r²SCAN+U gives KFe2Mo2O10H3 (C2/m) a volume of 12.4 Å³ per atom.

r²SCAN gives AgCr4NiSe8 (F-43m) (remark: doubtful) a volume of 20.8 Å³ per atom.

PBEsol gives MgIn2SnAs4 (Aem2) a volume of 27.9 Å³ per atom.

r²SCAN predicts that CeSbN (P4/nmm) has a volume of 21.9 Å³ per atom.

WC predicts that MgIn3 (I4/mmm) has a volume of 23.9 Å³ per atom.

r²SCAN+rVV10 predicts that K2CeAcSe4 (P2/m) has a volume of 32.5 Å³ per atom.

r²SCAN predicts that A15 Nb3Rh has a volume of 17.1 Å³ per atom. When Nb3Rh (Pm-3n) is measured, the volume is 16.73 Å³/atom (diffraction).

PBEsol gives AuCd2InSe4 (Cm) a volume of 27.4 Å³ per atom.